Experimental results

UAu2Si2 (ThCr2Si2 type, I4/mmm, 10 atoms per cell, annealed at 800 C, X-ray powder diffraction) | experimental | volume of the unit cell 182.5 Å³
BaTiSi3O9 (benitoite, P-6c2, Z = 2) | experimental | volume of the unit cell 372.9 Å³
Pd2Si (Fe2P type, P-62m, 9 atoms per cell) | experimental | volume of the unit cell 125.5 Å³
NiPbF6 (LiSbF6 type, R-3, hexagonal axes, Z = 3, 298 K) | experimental | volume of the unit cell 329.1 Å³
PH3O4 (P212121, 64 atoms per cell, 295 K, diffraction) | experimental | volume of the unit cell 512.8 Å³
Mo2Ni3P (MgZn2 type, P63/mmc, 12 atoms per cell, X-ray diffraction) | experimental | volume of the unit cell 144.7 Å³
MnO2 (beta-MnO2 (pyrolusite, rutile type), tetragonal, P42/mnm, Z = 2, powder XRD) | experimental | volume of the unit cell 55.64 Å³
Li4SnSe4 (Pnma, Z = 4, 173 K, diffraction) | experimental | volume of the unit cell 810.1 Å³
Tl2Ba2Ca2Cu3O10 (2223, I4/mmm, Z = 2) | experimental | volume of the unit cell 532.1 Å³
AlTlO2 (R-3m, hexagonal axes, 24 atoms per cell, diffraction) | experimental | volume of the unit cell 357.6 Å³
P2O5 (metastable rhombohedral, R3c, 84 atoms per cell, hexagonal axes) | experimental | volume of the unit cell 1224 Å³
TiMn2 (P63/mmc, Z = 4, diffraction) | experimental | volume of the unit cell 160.6 Å³
PdMnSb (half-Heusler, F-43m, 12 atoms per cell) | experimental | volume of the unit cell 245.3 Å³
GeP2H16C6Cl2 (C2/c, Z = 4, 120 K, diffraction) | experimental | volume of the unit cell 1163 Å³
LiGaO2 (R-3m, hexagonal axes, Z = 3, powder) | experimental | volume of the unit cell 106.2 Å³
W6Co7 (D8_5, R-3m, hexagonal axes, 39 atoms per cell) | experimental | volume of the unit cell 496.9 Å³